ScPdLiAl in I-4m2 | DFT-HSE06 | bulk modulus B 96 GPa
MgY2Cu2 in P4/mbm, neutral Mg vacancy (VMg), 30-atom simulation cell, with respect to the elemental phases | DFT-PBEsol | formation enthalpy 1.64 eV
Rb3AgHg2Cl8 in P-3m1 | r2SCAN+rVV10 | ΔE(VB1–VB2) 0.00 eV
L21 Ni2HfAl | DFT-r2SCAN | formation energy from the elements -0.64 eV per atom; vs experimental value: formation enthalpy = -232.8 kJ/mol (high-temperature direct synthesis calorimetry)
Cs2CdP2O7 in Pnma | DFT-r2SCAN | linear pressure coefficient of E_g 112 meV/GPa | computed bandgap volume deformation potential α_V -3.40 eV | computed slope of the minimum direct gap vs. ln(V/V_0) -3.40 eV | bulk modulus of elasticity 30.2 GPa
B2 ScRu in Pm-3m | DFT-r2SCAN | bulk modulus B 152 GPa
CuMgTi(PO4)3 in R3c | DFT-r2SCAN | K/G 2.09 | longitudinal wave velocity 8.25 km s⁻¹ | S-wave velocity V_S 4.46 km s⁻¹ | mean sound velocity v_m 4.98 km s⁻¹ | Debye temperature θ_D 651 K | glass limit of κ_lat 1.8 W/mK
ZrSnO4 in I-4m2, (001) plane strained biaxially by +0.8% | PET-OMat-S (machine-learned potential) | lowest optical-branch frequency at the BZ center (negative for an imaginary mode) 134.1 1/cm | lattice thermal conductivity at room temperature, averaged over x, y and z 15.73 W/mK | in-plane (⊥ c) lattice thermal conductivity at room temperature 18.66 W/mK | lattice thermal conductivity in the c direction at room temperature 9.860 W/mK | isotopically pure lattice thermal conductivity κ_pure at room temperature, averaged over x, y and z 15.97 W/mK
Sr4V4O11 in Pm | DFT-HSE06 | volume per atom 12.4 Å^3/atom
Y4Au5Zn3 in Pm | DFT-r2SCAN | average Bader charge of Y 1.76 e | average Bader charge of Au -1.36 e | average Bader charge of Zn -0.08 e
LiCa2Br5 in Cmcm | r2SCAN+rVV10 | hull distance 64 meV per atom | cohesive energy E_c 3.78 eV per atom | density ρ 3.09 g cm⁻³
Tl2Pt5S6 in P2_1/c | DFT-r2SCAN | elastic constant C44 14.3 GPa | elastic constant C55 19.3 GPa | elastic constant C66 40.1 GPa | elastic constant C15 5.0 GPa | elastic constant C25 6.4 GPa | elastic constant C35 -7.1 GPa
Pd2PtTe4 in C2/m | DFT-HSE06 | computed energy band gap 0.00 eV
CaAg2Au4Al in R-3m | DFT-r2SCAN | reflectance at 450 nm 69 % | reflectance at 550 nm 76 % | reflectance at 633 nm 76 % | reflectance at 650 nm 76 %
KNaYCl5 in C2/c | DFT-HSE06 | computed smallest direct gap 6.23 eV | computed E_g^SOC 6.22 eV
Ni2FeTaO6 in R3 | OFR2 | directional harmonic mean hole mass ⟨1/m_h*⟩⁻¹ 2.303 m_e | largest on-site spin moment 3.915 μB
MgTlAsCl6 in P312, lattice fixed to that of MgTlSbCl6 | DFT-r2SCAN | lowest optical-branch frequency at the BZ center (negative for an imaginary mode) 19.59 1/cm
AgInSiSe4 in I-4 | r2SCAN+rVV10 | K/G 2.00 | longitudinal wave velocity 3.47 km s⁻¹ | S-wave velocity V_S 1.90 km s⁻¹ | mean sound velocity v_m 2.12 km s⁻¹ | Debye temperature θ_D 215 K | glass limit of κ_lat 0.47 W/mK
PtSe4 in P2_1/c, free carriers (electrons) | HSE06+SOC | Seebeck coefficient at 900 K and a carrier concentration of 1e+18 cm⁻³ -13 μV K⁻¹ | Seebeck coefficient at 900 K and a carrier concentration of 1e+19 cm⁻³ -15 μV K⁻¹ | Seebeck coefficient at 900 K and a carrier concentration of 1e+20 cm⁻³ -38 μV K⁻¹ | Seebeck coefficient at 900 K and a carrier concentration of 1e+21 cm⁻³ -87 μV K⁻¹
SrRhGe in P2_13 | DFT-r2SCAN | volume per atom 23.8 Å^3/atom
Ca2ThPuN4 in P2/m | r2SCAN shifted to the HSE06 gap | long-wavelength refractive index 2.72 | high-frequency dielectric constant 7.41 | refractive index at 589 nm 3.57 | birefringence in the long-wavelength limit 0.390 | birefringence at 589 nm 1.426 | direct absorption edge (α = 1 μm⁻¹) 1.79 eV
CaGa2P2 in P63/mmc | r2SCAN+rVV10 | density ρ 3.87 g cm⁻³ | E_hull (compound itself excluded from the hull) -35 meV per atom | cohesive energy E_c 3.89 eV per atom; vs experimental value: density = 3.853 g/cm³ (hexagonal, single crystal, 200 K, X-ray density)
FrZnCmTe3 in Cmcm | r2SCAN+rVV10 | closest Zn–Te contact distance 2.64 Å | shortest Cm–Te bond length 3.10 Å | closest Fr–Te contact distance 3.88 Å
Y2O2(CN2) in P6_3/mmc, free carriers (electrons) | r2SCAN+SOC | (S²σ/τ)_max at room temperature 6.7 ×10¹⁰ W/(m K² s) | (S²σ/τ)_max at T = 600 K 20 ×10¹⁰ W/(m K² s) | (S²σ/τ)_max at T = 900 K 33 ×10¹⁰ W/(m K² s)
ScMn6AlGe5 in P-6m2 | DFT-r2SCAN | magnetic moment 0.00 μ_B/atom
CuNb2Sb3 in P-4m2, +0.75% uniaxial strain along [001] | DFT-r2SCAN | lowest optical-branch frequency at the BZ center (negative for an imaginary mode) 89.79 1/cm
WSn4S8Se2 in P3m1 | rev-vdW-DF2 | formation energy from the elements -0.44 eV per atom
Hg2As3Br in C2/c | r2SCAN+rVV10 | hull distance 0.0 meV per atom | cohesive energy E_c 2.23 eV per atom | density ρ 7.68 g cm⁻³ | E_form (SOC) -0.214 eV per atom
Ba5Ga2Al3Ge in P-6m2 | DFT-r2SCAN | plasma energy ħω_p 2.05 eV | rms electron group velocity at E_F 4.56 ×10⁵ m/s | electrical resistivity times electron MFP 57.0 ×10⁻¹⁶ Ω m² | minimum plasma frequency 1.50 eV | plasma frequency along the direction where it is highest 2.27 eV | ρ × λ (best axis) 48.4 ×10⁻¹⁶ Ω m²
GaAl2Sb3 in Cc, C dopant on a Sb site (CSb), Wyck. 4a, frac. coords. 0.12 0.25 0.88, most defect-favoring growth limit | r2SCAN+rVV10 with HSE06 band edges | formation energy for E_F in the middle of the band gap 1.48 eV
Sr2ScPt3Ge4 in P-4m2 | DFT-r2SCAN | ε″ (interband, 0.5 eV) 58 | ε″ (interband, 0.75 eV) 38 | ε″ (interband, 1 eV) 26 | ε″ (interband, 1.25 eV) 18 | ε″ (interband, 1.5 eV) 15 | ε″ (interband, 2 eV) 15
Zn2GeSiN4 in I-4, (110)-oriented surface, top layer N, then ZnSi, from the bulk band edges | DFT-HSE06 | conduction band minimum below the vacuum level 3.08 eV